HSE06 run on La2N2Se [C2/c] finished: calculated least direct gap = 1.39 eV, calculated band gap with spin-orbit coupling = 1.28 eV
r2SCAN run on Ni₂RuIrAl₄ [No. 166] finished: net spin moment (with spin-orbit coupling) = 0.33 μB per formula unit
r2SCAN run on TiNb₅C₄ [No. 12] finished: density = 7.24 g/cm³, energy above competing phases = 46 meV/atom, cohesive energy = 7.39 eV/atom, states at Fermi level = 0.38 per eV per atom
HSE06 run on BaCu₄TiO(PO₄)₄ [No. 90] finished: calculated least direct gap = 4.25 eV
DSH run on TlPbTeI [No. 160] finished: calculated band gap = 1.58 eV
r2SCAN run on KCaSF(001) [No. 62] finished: surface energy = 0.34 J/m²
PBEsol+DMFT run on CsScMnCl₆ [No. 149] finished: largest lasting moment of a d shell in the paramagnet = 4.874 μB, largest instantaneous moment of a d shell = 4.887 μB
r²SCAN with HSE06 band edges run on La₃AgSiS₇ [No. 173], Zr dopant on a La site, in the growth environment that most promotes this defect (remark: further charges may be stable) finished: formation energy with Fermi level in mid gap = 1.07 eV
r²SCAN+rVV10 run on Cs₂SnSe₂S [No. 12], neutral vacancy on the Sn sublattice, under tin-rich conditions finished: defect formation energy = 2.54 eV
r²SCAN with HSE06 band edges run on Ti₃GeO₈ [No. 21], F dopant on an O site, 8l site at (0.25, 0.46, 0.75) (remark: further charges may be stable) finished: emission width at 300 K (hole capture at charge 0) = 0.60 eV
r2SCAN run on Nb₂VC₂ [No. 166] finished: density = 7.21 g/cm³, energy above competing phases = 89 meV/atom, cohesive energy = 7.11 eV/atom, states at Fermi level = 0.38 per eV per atom
LDA run on NaH2N [P-421m], -0.5% biaxial strain in the (001) plane finished: volume = 8.7 Å³ per atom [experimental value: unstrained NaH2N (Fddd): volume = 11.79 Å³/atom (diffraction)]
r2SCAN run on Al₇BN₈ [No. 8] finished: largest shear thickness coupling k2 = 5.2 %, largest clamped film e31f = 0.89 C/m², largest harvesting figure = 8.8 GPa
r²SCAN with HSE06 band edges run on BaV₈O₂₁ [No. 2], vacancy on the O sublattice, 2i site at (0.32, 0.69, 0.74) (remark: further charges may be stable) finished: transition level above valence band (+2/+1) = 2.22 eV, transition level below conduction band (+2/+1) = 0.19 eV, transition level below conduction band (+1/0) = 0.05 eV
r²SCAN+rVV10 run on C₁₂H₁₂Dy₂N₂O₁₆ [No. 2] finished: elastic constant (C44) = 29.2 GPa, elastic constant (C55) = 22.0 GPa, elastic constant (C66) = 33.7 GPa, elastic constant (C14) = 4.3 GPa, elastic constant (C15) = -19.8 GPa, elastic constant (C16) = -4.9 GPa
r²SCAN+rVV10 run on UGeTe₄ [No. 36] finished: electron mass (along a) = 4.3 m_e, electron mass (along c) = 5.0 m_e
r2SCAN run on TaNi2Pt [Cmcm] finished: colour CIELAB (L*) = 80, colour CIELAB (a*) = 1, colour CIELAB (b*) = -3, colour CIELAB (C*) = 3
r2SCAN run on LiGa2 [Imma] finished: density = 4.72 g/cm³, cohesive energy = 2.69 eV/atom, states at Fermi level = 0.22 per eV per atom
r2SCAN run on Ag2TiIn [Fm-3m] finished: bulk modulus = 103 GPa
r²SCAN+U run on La₂CuCoO₆ [No. 148] finished: mean electron mass = 1.40 electron masses
r²SCAN with HSE06 band edges run on LaAlO3 [Cmcm], Al vacancy, site 4c at 0 0.41 0.25 finished: zero phonon line (electron capture at charge -2) = 3.70 eV, relaxation energy (electron capture at charge -2) = 1.29 eV, mean phonon energy (electron capture at charge -2) = 57 meV, lower bound on the Huang Rhys factor (electron capture at charge -2) = 22.7, classical barrier to nonradiative capture (electron capture at charge -2) = 1.12 eV, emission peak if radiative (electron capture at charge -2) = 2.41 eV
r²SCAN+rVV10 run on MgB₄(100) (Pnma)/InP(111)B (F4̄3m) interface finished: work of separation = 1.36 J/m², shortest distance across = 1.96 Å
r²SCAN+U+rVV10 run on CoMnO₄ [No. 10] finished: mean spins with what they induce (Co) = 1 μB, mean spins with what they induce (Mn) = 3 μB
r²SCAN+U run on CuCrAsO₆ [No. 102] finished: energy above hull = 51 meV/atom, density = 5.64 g/cm³
r²SCAN+U run on SrCoSeO₆ [No. 5] finished: field gradient Vzz (Sr) = -8.48 ×10²¹ V/m², field gradient's asymmetry (Sr) = 0.05, quadrupole coupling size (Sr) = 62.6 MHz, highest NQR line (Sr) = 10.4 MHz, field gradient Vzz (Co) = -14.4 ×10²¹ V/m², field gradient's asymmetry (Co) = 0.36
r²SCAN+U run on Li₃CoMnO₅ [No. 12] finished: hole mass (along b) = 5.4 m_e, hole mass (along a) = 13 m_e
r²SCAN+U run on CuMnFeO4 [P4122] finished: mean electron mass = 2.00 electron masses
r2SCAN run on La5Ga2Te [I4/mcm] finished: mean Bader charge (La) = 1.00 e, mean Bader charge (Ga) = -1.74 e, mean Bader charge (Te) = -1.53 e
r2SCAN run on chalcopyrite zinc silicon arsenide [No. 122] finished: volume = 21.5 Å³ per atom
r2SCAN run on Ba₂Zn₃Ga₄Al [No. 115] finished: interband ε2 (3 eV) = 16, interband ε2 (5 eV) = 5.6
r2SCAN run on CuZnV₂O₇ [No. 5] finished: vibrational free energy (50 K) = 71 meV/atom, vibrational free energy (100 K) = 69 meV/atom, vibrational free energy (200 K) = 59 meV/atom, vibrational free energy (298 K) = 41 meV/atom, vibrational free energy (600 K) = -48 meV/atom, vibrational free energy (1000 K) = -221 meV/atom
r2SCAN run on Sr₂Ni₃CuSi₂ [No. 156] finished: states at the Fermi level per eV per atom of its element (Sr 4d) = 0.33, states at the Fermi level per eV per atom of its element (Ni 3d) = 0.53, states at the Fermi level per eV per atom of its element (Cu 3d) = 0.11, states at the Fermi level per eV per atom of its element (Si 3p) = 0.43